crystal  symmetry  case  theory  result  experiment
hexagonal B2Re  P63/mmc  +1% [0001] uniaxial strain  r²SCAN  mean density of states in a window of roughly ±0.2 eV centred on EF 0.205 states/eV per atom; elastic strain energy 2.914 meV/atom; uniaxial stress (tension positive) 10.27 GPa  -
Cu2PdH2  I4/mmm  on the lattice of Li2PdH2  AM05  mean density of states in a window of roughly ±0.2 eV centred on EF 0.250 states/eV per atom  -
trigonal CrN2W  P3m1  lattice fixed to that of WMoN2  r²SCAN  mean density of states in a window of roughly ±0.2 eV centred on EF 0.244 states/eV per atom; Fermi velocity averaged over the Fermi surface 3.631 10⁵ m/s; electron spin polarization in an energy window around EF 38.81 %; largest local spin magnetic moment μ_spin 2.408 μB  -
hexagonal N3TaW2  P-6m2  -  GGA-PBE  mean density of states in a window of roughly ±0.2 eV centred on EF 0.412 states/eV per atom  -
tetragonal CoGa3  P4/mmm  -  GGA-PBEsol  mean density of states in a window of roughly ±0.2 eV centred on EF 0.503 states/eV per atom; Fermi velocity averaged over the Fermi surface 6.016 10⁵ m/s; elastic tensor component C11 175.3 GPa; elastic tensor component C12 61.23 GPa; elastic tensor component C13 53.72 GPa; elastic tensor component C33 143.1 GPa  -
fcc Ir  Fm-3m  biaxially strained by +1.5% in the (001) plane  WC  mean density of states in a window of roughly ±0.2 eV centred on EF 0.926 states/eV per atom; Fermi velocity averaged over the Fermi surface 7.772 10⁵ m/s; Drude ħω_p (rms average over x, y and z) 10.57 eV; ħω_p,ab 10.62 eV; c-axis unscreened plasma energy 10.46 eV; product of resistivity and electron mean free path, averaged over directions 3.707 10⁻¹⁶ Ω m²  Ir (Fm-3m): product of resistivity and mean free path = 3.8 10⁻¹⁶ Ω m² (film, 295 K, by Fuchs' model, Fuchs-Sondheimer fit of resistivity against thickness)
WMoSi2  P-3m1  -  GGA-PBEsol  mean density of states in a window of roughly ±0.2 eV centred on EF 0.475 states/eV per atom; Fermi velocity averaged over the Fermi surface 3.392 10⁵ m/s  -
IrAu  P-6m2  -  BLYP  mean density of states in a window of roughly ±0.2 eV centred on EF 1.328 states/eV per atom; Fermi velocity averaged over the Fermi surface 3.315 10⁵ m/s; electron spin polarization in an energy window around EF -6.89 %; largest local spin magnetic moment μ_spin 0.306 μB; Drude ħω_p (rms average over x, y and z) 6.548 eV; ħω_p,ab 6.771 eV  -
B2 CaPd  -  -  r²SCAN  mean density of states in a window of roughly ±0.2 eV centred on EF 0.343 states/eV per atom; Fermi velocity averaged over the Fermi surface 7.057 10⁵ m/s; G_Hill 21.73 GPa; E_Hill 58.29 GPa; elastic tensor component C11 82.04 GPa; elastic tensor component C12 50.60 GPa  -
orthorhombic NTiW  Pmn21  lattice fixed to that of ZrTiN  AM05+SOC  mean density of states in a window of roughly ±0.2 eV centred on EF 0.690 states/eV per atom  -
CrSi2-type Ge2Ta (0001) surface  -  9.0-Å-thick slab  GGA-PBE  mean density of states in a window of roughly ±0.2 eV centred on EF 0.798 states/eV per atom  -
tetragonal LiMg2P2  I4/mmm  -  r2SCAN+rVV10  mean density of states in a window of roughly ±0.2 eV centred on EF 0.388 states/eV per atom  -
trigonal CHfN2Nb2  P-3m1  -  r²SCAN  mean density of states in a window of roughly ±0.2 eV centred on EF 0.367 states/eV per atom  -
ZrS  P-6m2  on the lattice of TiS  DFT-LDA  mean density of states in a window of roughly ±0.2 eV centred on EF 0.222 states/eV per atom; Fermi velocity averaged over the Fermi surface 2.794 10⁵ m/s  -
B2 RuZr  -  biaxially strained by +1.5% in the (001) plane  WC  mean density of states in a window of roughly ±0.2 eV centred on EF 0.314 states/eV per atom; elastic strain energy 8.772 meV/atom; direction-averaged in-plane stress σip (positive for tension) 5.518 GPa  -
orthorhombic BaSi  Cmcm  -  GGA-PBEsol  mean density of states in a window of roughly ±0.2 eV centred on EF 0.337 states/eV per atom; Drude ħω_p (rms average over x, y and z) 2.015 eV; product of resistivity and electron mean free path, averaged over directions 50.14 10⁻¹⁶ Ω m²  -
Ti2CuGa  I4/mmm  -  GGA-PBEsol  mean density of states in a window of roughly ±0.2 eV centred on EF 1.081 states/eV per atom; Fermi velocity averaged over the Fermi surface 3.187 10⁵ m/s; G_Hill 42.48 GPa; E_Hill 115.5 GPa; elastic tensor component C11 185.3 GPa; elastic tensor component C12 90.51 GPa  -
orthorhombic Al2AsIn2Sb3  Imm2  P = 1 GPa  GGA-PBE  mean density of states in a window of roughly ±0.2 eV centred on EF 0.489 states/eV per atom  -
Pb3Si  R3m  -  SCAN  mean density of states in a window of roughly ±0.2 eV centred on EF 0.223 states/eV per atom; Fermi velocity averaged over the Fermi surface 6.724 10⁵ m/s  -
bcc Mo  -  -  DFT-LDA  mean density of states in a window of roughly ±0.2 eV centred on EF 0.587 states/eV per atom; Fermi velocity averaged over the Fermi surface 8.346 10⁵ m/s  -
rock-salt LaS  Fm-3m  +3% biaxial strain in the (001) plane  PBE+D3(BJ)  mean density of states in a window of roughly ±0.2 eV centred on EF 0.611 states/eV per atom; Fermi velocity averaged over the Fermi surface 6.497 10⁵ m/s; elastic strain energy 28.39 meV/atom; direction-averaged in-plane stress σip (positive for tension) 5.820 GPa  -
CdI2-type PdTe2  -  -4.5% [11-20] uniaxial strain  r²SCAN  mean density of states in a window of roughly ±0.2 eV centred on EF 0.451 states/eV per atom; Fermi velocity averaged over the Fermi surface 6.975 10⁵ m/s; Drude ħω_p (rms average over x, y and z) 5.543 eV; product of resistivity and electron mean free path, averaged over directions 13.30 10⁻¹⁶ Ω m²; elastic strain energy 12.84 meV/atom; uniaxial stress (tension positive) -3.516 GPa  unstrained PdTe2 (P-3m1): plasma energy = 4.5 eV (in the basal plane, 10 K, infrared reflectivity)
cubic Laves phase Ir2Y  -  -  GGA-PBEsol  mean density of states in a window of roughly ±0.2 eV centred on EF 0.606 states/eV per atom; Drude ħω_p (rms average over x, y and z) 2.484 eV; product of resistivity and electron mean free path, averaged over directions 25.03 10⁻¹⁶ Ω m²  -
hexagonal N3Nb2Ti  P-6m2  -  GGA-PBE  mean density of states in a window of roughly ±0.2 eV centred on EF 0.414 states/eV per atom  -